LDA run on AuPd2In (P-3m1) (remark: doubtful) finished: density of states within about 0.2 eV of the Fermi level = 0.418 states/eV per atom, mean Fermi velocity = 6.706 10⁵ m/s
r2SCAN run on tetragonal AgAl₄ (I4/mmm) finished: density of states within about 0.2 eV of the Fermi level = 0.305 states/eV per atom, Drude plasma energy (mean over directions) = 9.120 eV, Drude plasma energy (in the basal plane) = 9.883 eV, Drude plasma energy (along c) = 7.364 eV, resistivity times mean free path, ρλ (mean over directions) = 7.699 10⁻¹⁶ Ω m², resistivity times mean free path, ρλ (in the basal plane) = 6.706 10⁻¹⁶ Ω m²
r2SCAN run on cubic TiAl₂ (Fm3̄m) finished: density of states within about 0.2 eV of the Fermi level = 0.614 states/eV per atom, mean Fermi velocity = 4.526 10⁵ m/s
LDA run on tetragonal AgAuI₂ (I4/mcm), constrained to the AgTlI₂ lattice finished: density of states within about 0.2 eV of the Fermi level = 0.850 states/eV per atom
r2SCAN run on cubic Rb (Fm3̄m) finished: density of states within about 0.2 eV of the Fermi level = 0.843 states/eV per atom, mean Fermi velocity = 8.015 10⁵ m/s, Drude plasma energy (mean over directions) = 3.823 eV, resistivity times mean free path, ρλ (mean over directions) = 26.51 10⁻¹⁶ Ω m², energy relative to the bcc structure = -1.36 meV/atom [measured: Rb (Im-3m): plasma energy = 3.65 eV (from optical plasma edge, core polarisation neglected)]
PBEsol run on AuGa2 (Fm-3m) finished: density of states within about 0.2 eV of the Fermi level = 0.304 states/eV per atom, mean Fermi velocity = 11.28 10⁵ m/s, Drude plasma energy (mean over directions) = 7.622 eV, resistivity times mean free path, ρλ (mean over directions) = 10.25 10⁻¹⁶ Ω m²
PBE run on hexagonal Li₂Sn (P6₃/mmc), constrained to the Ti₂Sn lattice finished: density of states within about 0.2 eV of the Fermi level = 0.287 states/eV per atom
r2SCAN run on LaAuSn (P63mc) (remark: doubtful) finished: density of states within about 0.2 eV of the Fermi level = 0.130 states/eV per atom
rev-vdW-DF2 run on orthorhombic WAlB (Cmcm) finished: density of states within about 0.2 eV of the Fermi level = 0.202 states/eV per atom
WC run on cubic ZnLa (Pm3̄m) finished: density of states within about 0.2 eV of the Fermi level = 0.993 states/eV per atom, mean Fermi velocity = 4.292 10⁵ m/s, Drude plasma energy (mean over directions) = 5.081 eV, resistivity times mean free path, ρλ (mean over directions) = 10.70 10⁻¹⁶ Ω m²
r2SCAN run on hexagonal AlWC₂ (P6̄m2) finished: density of states within about 0.2 eV of the Fermi level = 0.226 states/eV per atom, mean Fermi velocity = 8.270 10⁵ m/s
r2SCAN run on trigonal Hf₂TaC₂N (P3̄m1) finished: density of states within about 0.2 eV of the Fermi level = 0.230 states/eV per atom
PBEsol run on tetragonal TiGeSb (P4/nmm) finished: density of states within about 0.2 eV of the Fermi level = 0.426 states/eV per atom, Drude plasma energy (mean over directions) = 4.000 eV, Drude plasma energy (in the basal plane) = 4.625 eV, Drude plasma energy (along c) = 2.287 eV, resistivity times mean free path, ρλ (mean over directions) = 16.72 10⁻¹⁶ Ω m², resistivity times mean free path, ρλ (in the basal plane) = 12.55 10⁻¹⁶ Ω m²
PBE run on Pt (Fm-3m) finished: density of states within about 0.2 eV of the Fermi level = 1.873 states/eV per atom, mean Fermi velocity = 4.070 10⁵ m/s
PBEsol run on hexagonal ZrB₂ (P6/mmm), constrained to the TaB₂ lattice finished: density of states within about 0.2 eV of the Fermi level = 0.099 states/eV per atom, Drude plasma energy (mean over directions) = 4.622 eV, Drude plasma energy (in the basal plane) = 4.766 eV, Drude plasma energy (along c) = 4.322 eV, resistivity times mean free path, ρλ (mean over directions) = 21.86 10⁻¹⁶ Ω m², resistivity times mean free path, ρλ (in the basal plane) = 20.17 10⁻¹⁶ Ω m²
PBE+D3(BJ) run on rhombohedral MgCuO₂ (R3m) finished: density of states within about 0.2 eV of the Fermi level = 0.723 states/eV per atom, mean Fermi velocity = 1.935 10⁵ m/s
PBE run on hexagonal VN (P6̄2m), constrained to the TaN lattice (remark: doubtful) finished: density of states within about 0.2 eV of the Fermi level = 0.430 states/eV per atom
PBEsol run on orthorhombic WSiGe(010) slab (Pmmn), thickness t = 4.0 Å finished: density of states within about 0.2 eV of the Fermi level = 1.115 states/eV per atom
LDA run on gamma TiAl finished: density of states within about 0.2 eV of the Fermi level = 0.910 states/eV per atom, mean Fermi velocity = 3.670 10⁵ m/s, Drude plasma energy (mean over directions) = 5.022 eV, Drude plasma energy (in the basal plane) = 5.214 eV, Drude plasma energy (along c) = 4.615 eV, resistivity times mean free path, ρλ (mean over directions) = 8.351 10⁻¹⁶ Ω m²
PBEsol run on tetragonal HfMoC₂ (P4̄m2) finished: density of states within about 0.2 eV of the Fermi level = 0.497 states/eV per atom, mean Fermi velocity = 3.941 10⁵ m/s
PBE run on TiP-type ZrAs, external pressure of 4 GPa finished: density of states within about 0.2 eV of the Fermi level = 0.310 states/eV per atom
PBEsol run on cubic Si₃NbN₄ (Pm3̄m) finished: density of states within about 0.2 eV of the Fermi level = 0.424 states/eV per atom, shear modulus (Hill average) = 75.12 GPa, Young's modulus (Hill average) = 200.9 GPa, elastic constant C11 = 364.9 GPa, elastic constant C12 = 126.7 GPa, elastic constant C44 = 54.69 GPa
PBE run on diamond cubic Sn, uniaxially strained by -2% along [111] finished: density of states within about 0.2 eV of the Fermi level = 0.073 states/eV per atom, energy relative to the unstrained cell = 2.813 meV/atom, uniaxial stress, positive in tension = -1.206 GPa
PBEsol run on cubic TaC finished: density of states within about 0.2 eV of the Fermi level = 0.313 states/eV per atom, mean Fermi velocity = 9.604 10⁵ m/s, Drude plasma energy (mean over directions) = 8.305 eV, resistivity times mean free path, ρλ (mean over directions) = 6.938 10⁻¹⁶ Ω m² [measured: plasma energy = 7.9 eV (fit to optical phase data)]